Calculated properties

crystal; symmetry; system; functional; remark; computed band gap [eV]; measured
CdV2O6; C2/m; (010) surface, 7.2 Å film; hybrid DFT (HSE06); -; 4.3; -
Fe2SeS3; Pm; -; hybrid DFT (HSE06); -; 1.9; -
KFeSe₂; C2/c; -; hybrid DFT (HSE06); -; 2.1; -
HgBr2; Cmc21; -; hybrid DFT (HSE06); -; 3.2; band gap 3.5 eV (end member of Hg(BrxI1-x)2)
PCl₅; C2/m; -; r2SCAN+D4; -; 2.3; -
MgBeSi₂N₄; P2₁; -; evGW0; -; 7.4; -
Na₃(NH₂)₂Br; P1̄; -; HSE06+D3; -; 3.7; -
Li₂SrTiO₄; P3₁21; -; hybrid DFT (HSE06); -; 6.0; -
fluorite CdF₂; Fm3̄m; -; HSE06@PBE; -; 5.1; band gap 8.0 eV (cubic fluorite)
tetragonal SiS₂; I4̄2d; -; HSE06@PBE; -; 4.0; -
RhTe₆Cl₃; R3̄c; -; hybrid DFT (HSE06); -; 1.7; -
LiTcN₂; I4̄2d; -; hybrid DFT (HSE06); -; 0.0; -
ClF; P2₁/c; -; hybrid DFT (HSE06); -; 3.8; -
Li3Sb; Fm-3m; +1% uniaxial strain along [111]; DFT (r2SCAN); -; 1.1; unstrained Li3Sb (β, Fm-3m): band gap 1.25 eV
C54 TiSi₂; -; -; PW91; -; 0.0; band gap 0 eV (face-centred orthorhombic, a metal, no gap)
BiSiTe₃; R3̄; -; rev-vdW-DF2; -; 0.6; band gap 0.25 eV (infrared absorption edge)
alpha-TeO₂; -; (001) face, film 9.3 angstroms in thickness; PBE+D3(BJ); -; 2.1; bulk TeO2 (α, P41212): optical gap 3.75 eV
Cu₃TaTe₂S₂; Cmm2; -; hybrid DFT (HSE06); -; 1.9; -
Pb2WO5; C2/m; -; r2SCAN+U; -; 3.4; band gap 3.9 eV (powder, UV/Vis reflectance absorption edge)
ZrO2; Pca21; -0.5% biaxial strain in the (001) plane; PBE0@PBE; -; 6.6; ZrO2 (phase not stated): band gap 5.8 eV (gate oxide)
NaP₂N₃F₂; Cm; -; an optimally tuned hybrid; -; 8.1; -
beta-InGaO₃; -; (001) face, film 11.8 angstroms in thickness; DFT (PBEsol); -; 0.6; bulk InGaO3 (β-Ga2O3 type, C2/m): band gap 3.3 eV (approximate)
Si; -; P = 4.5 GPa; GW (G0W0@PBE); -; 1.0; Si (diamond, Fd-3m) at ambient pressure: band gap 1.17 eV
KRaSeF; P4/nmm; -; hybrid DFT (HSE06); -; 3.0; -
cubic Sr2Si; Fm-3m; -; DD-RSH-CAM with spin-orbit coupling; -; 0.8; -
In3PAsSb; Cm; +2.25% biaxial strain in the (001) plane, other dimensions held; hybrid DFT (HSE06); doubtful: the step to a band edge, which was taken from another method's bands, may not hold here; 0.0; -
KAlICl3; P21/c; -; DD-r2SCANH with spin-orbit coupling; -; 7.2; -
Hg₂MoSe₂; R3m; -; HSEsol; -; 0.4; -
arsenopyrite-type FeAsSe; -; -; hybrid DFT (HSE06); -; 1.7; band gap 0.6 eV (arsenopyrite type, ceramic, thermal gap, from resistivity at 600-900 K, resistivity vs temperature)
SBr₂; Cc; -; hybrid DFT (HSE06); -; 2.1; -
SrMg₅Sb₄; P3̄m1; -; hybrid DFT (HSE06); -; 0.9; -
WI₄F₂; C2/m; -; hybrid DFT (HSE06); -; 0.3; -